DFT results

CuFeP2 (P21/m) by PBEsol+DMFT => electronic heat capacity coefficient γ 4.880 mJ/(mol K²)
rock-salt NbC (Fm-3m), -1.6% biaxial strain in the (110) plane by PBEsol+DMFT => electronic heat capacity coefficient γ 1.770 mJ/(mol K²); vs experimental value: NbC (Fm-3m): Sommerfeld coefficient 3 mJ/(mol K²) (from the normal state's heat capacity, on a pressed powder)
intermetallic RuIrCuZn (F4̄3m), in the FeIrCuZn lattice by PBEsol+DMFT => electronic heat capacity coefficient γ 7.848 mJ/(mol K²)
TaRhAu (I4mm) by PBEsol+DMFT => electronic heat capacity coefficient γ 4.236 mJ/(mol K²)
intermetallic Ti₂In₅, (100) film, roughly 10 Å in thickness, outermost In sites occupied by Cd by PBEsol+DMFT => electronic heat capacity coefficient γ 29.057 mJ/(mol K²)
intermetallic WRh₂ (Fmmm) by PBEsol+DMFT => electronic heat capacity coefficient γ 4.782 mJ/(mol K²)
ZnCu3S4 (P-43m) by PBEsol+DMFT => electronic heat capacity coefficient γ 14.712 mJ/(mol K²)
hafnium iron germanide (HfFeGe) (P4/nmm) by PBEsol+DMFT => electronic heat capacity coefficient γ 4.782 mJ/(mol K²)